DFT results

compound; symmetry; system; method; remark; result; measured
Li2PO2N; Cmc21; at 600 K; DFT (r2SCAN); -; "median mean free path of heat-carrying phonons 19 nm; median velocity of the phonons responsible for heat conduction 4.3 km s⁻¹; median lifetime of the phonons responsible for heat conduction 4.1 ps"; -
BaCaAu2P2; P-3m1; -; DFT (PBEsol); without LO-TO splitting; maximum zone-center phonon frequency (no LO-TO splitting) 238 cm⁻¹; -
Cr3NbHf2N6; P3m1; -; DFT (r2SCAN); -; computed energy gap 0.00 eV; -
nickel orthoborate kotoite; -; -; hybrid DFT (HSE06); -; average volume per atom 9.1 A^3/atom; volume = 9.07 Å³/atom (diffraction)
a-Hf₀.₆₁Zr₀.₂₃Sr₀.₁₆O₁.₈₄; -; -; DFT (r2SCAN); a learned potential made the glass; static relative permittivity εr 19.063; -
trigonal ordered Mg₀.₂Zn₀.₈O; P3m1, No. 156; -; DFT (r2SCAN); -; "NLO coefficient d_powder 6.16 pm/V; maximum SHG coefficient d for parallel pump and harmonic polarizations 13.0 pm/V; Miller coefficient 0.240 pm/V"; -
Ba2YB2O6Cl; P21/m; La substituting for Y, 1 in 4; HSEsol; -; "computed largest gap near EF 5.601 eV; computed electronic gap between occupied and empty levels 5.601 eV"; -
cubic ScPdCu₄; F4̄3m, No. 216; -; DFT (r2SCAN); -; heat of formation -0.35 eV per atom; -
monoclinic TiRuO₄; Cc, No. 9; -; r2SCAN+U; -; "largest altermagnetic splitting between spin-up and spin-down bands 0.30 eV; average altermagnetic (AM) splitting of opposite-spin bands 0.052 eV; stabilization energy of the best altermagnetic state over the best non-altermagnetic state 10.9 meV per magnetic atom"; -
monoclinic sodium antimony disulfide; C2/c, No. 15; absolute temperature 300 K; DFT (r2SCAN); -; "phonon thermal conductivity in the a direction inside one 100 nm grain 1.3 W/m·K; phonon thermal conductivity in the b direction inside one 100 nm grain 0.90 W/m·K; grain-interior phonon thermal conductivity parallel to c at 100 nm grain size 1.5 W/m·K"; -
tetragonal rubidium aluminate; I4̄2d, No. 122; -; DFT (PBEsol); -; bulk modulus B0 73 GPa; -
cubic Pt(111) deposited on rhombohedral TeO₃(112̄0), lattice match 2; -; -; r2SCAN+rVV10; this method failed a lab check: work of separation; interfacial work of separation 2.09 J m⁻²; -
Sc2C; I41/amd; -; r2SCAN+D3(BJ)-ATM; -; heat of formation -0.60 eV per atom; -
(110)-oriented orthorhombic ordered Sr₀.₅Ca₁.₅Ge surface; Pmc2₁, No. 26; film thickness 4.3 Å; DFT (PBEsol); -; surface formation energy 0.76 J m⁻²; -
12442-type KCa₂Fe₄As₄F₂; -; -; DFT (r2SCAN); -; "EFG tensor eigenvalue Vzz for K -1.00 ×10²¹ V/m²; K-site field-gradient asymmetry parameter 0.22; K quadrupolar coupling magnitude 1.46 MHz; maximum potassium nuclear quadrupole resonance (NQR) frequency 0.735 MHz; EFG tensor eigenvalue Vzz for Ca 0.57 ×10²¹ V/m²; Ca-site field-gradient asymmetry parameter 0.11"; -
CaZnOS; P63mc; Eu on Ca's site, in the growth that favours it most; r2SCAN with HSE06 band edges; -; "formation energy at the VBM for charge state +1 -1.91 eV; formation energy at the VBM for charge state 0 0.03 eV"; -
Nb5AlSn2; I4/mcm; (211) surface; DFT (r2SCAN); -; E_vac − EF 3.82 eV; -
monoclinic calcium amide; P2₁/c, No. 14; positive charge carriers (holes); r2SCAN+SOC; -; "thermoelectric power at 300 K and a carrier density of 1e+18 cm⁻³ 691 uV/K; thermoelectric power at 300 K and a carrier density of 1e+19 cm⁻³ 493 uV/K; thermoelectric power at 300 K and a carrier density of 1e+20 cm⁻³ 299 uV/K; thermoelectric power at 300 K and a carrier density of 1e+21 cm⁻³ 136 uV/K"; -
tetragonal Ni₂CuIn; I4/mmm, No. 139; -; PET-OMat-S (machine-learned potential); -; heat of formation -0.08 eV per atom; -
rhombohedral Ti₈O₁₃; R3̄, No. 148; -; r2SCAN+U; -; "E_above_hull 36 meV/atom; theoretical density 3.88 g cm⁻³"; -
monoclinic Ca₄FeO₅; C2/m, No. 12; absolute temperature 300 K; r2SCAN+U; -; "κL along a 7.0 W/m·K; lattice contribution to the b-axis thermal conductivity 7.9 W/m·K; lattice thermal conductivity κl in the c direction 7.0 W/m·K"; -
tetragonal FrNa₂SbS₄; I4̄2m, No. 121; -; hybrid DFT (HSE06); -; "computed minimum direct band gap 3.51 eV; bandgap calculated with spin–orbit coupling (SOC) 3.36 eV; computed minimum direct band gap with spin-orbit coupling 3.36 eV"; -
rhombohedral Bi₂CdRhO₆; R3, No. 146; -; hybrid DFT (HSE06); -; "max. abs. magnetic moment per Rh atom (within atomic spheres) 0.29 Bohr magnetons; max. abs. magnetic moment per O atom (within atomic spheres) 0.10 Bohr magnetons"; -
tetragonal KGaSnS₄; I4̄, No. 82; +1.5% biaxial (001) strain at constant perpendicular cell length; DFT (PBEsol); without LO-TO splitting; maximum zone-center phonon frequency (no LO-TO splitting) 357 cm⁻¹; -
(001)-oriented orthorhombic Ta₃W₁₃ surface; Amm2, No. 38; -; DFT (r2SCAN); -; surface formation energy 3.40 J m⁻²; -
Si₀.₇₁₈₇₅Ge₀.₂₁₈₇₅Sn₀.₀₆₂₅/SiGe (Ge content 50%) heterojunction (substrate: Si₀.₂₅Ge₀.₇₅(001)); -; -; HSE06+SOC; -; "CBO (second layer relative to the first layer) 0.115 eV; VBO (first layer relative to the second layer) -0.082 eV; computed energy gap of the first layer 0.793 eV; computed energy gap of the second layer 0.826 eV"; -
cubic RuSeS; P2₁3, No. 198; -; DFT (r2SCAN); -; "Bader volume averaged over Ru sites 14.5 Å^3; Bader volume averaged over Se sites 17.9 Å^3; Bader volume averaged over S sites 16.5 Å^3"; -
tetragonal AgIn₅Te₈; P4̄2m, No. 111; -; r2SCAN+rVV10 and r2SCAN; signs depend on the cell's orientation; "d14 -8.7 pC/N; d36 -7.3 pC/N"; -
Pb4STe3; P4/mmm; -1% uniaxial strain along [001]; hybrid DFT (HSE06); -; "length of lattice vector a 4.527 Å; c 12.65 Å; theoretical density 7.963 g cm⁻³; mean nearest-neighbour distance 3.094 Å; distance from tellurium to the closest atom in its first coordination shell 3.143 Å; largest Te–ligand distance in the first coordination shell 3.347 Å"; -
rhombohedral Rb₃AgTe₂; R3̄c, No. 167; -; r2SCAN+rVV10 shifted to the HSE06 gap; -; "n∞ 1.99; ε_inf 3.94; optical constant n at 589 nm 2.12; double refraction at long wavelengths 0.269; 589 nm birefringence 0.351; νd 9.3"; -
aramayoite (Ag₃BiSb₂S₆); -; -; DFT (r2SCAN); -; heat of formation -0.28 eV per atom; -
orthorhombic SrMgNi₂In₄; Amm2, No. 38; -; DFT (r2SCAN); -; "shortest Ni–In bond length 2.64 Å; shortest Mg–Ni bond length 2.75 Å; shortest Sr–Ni bond length 2.86 Å"; -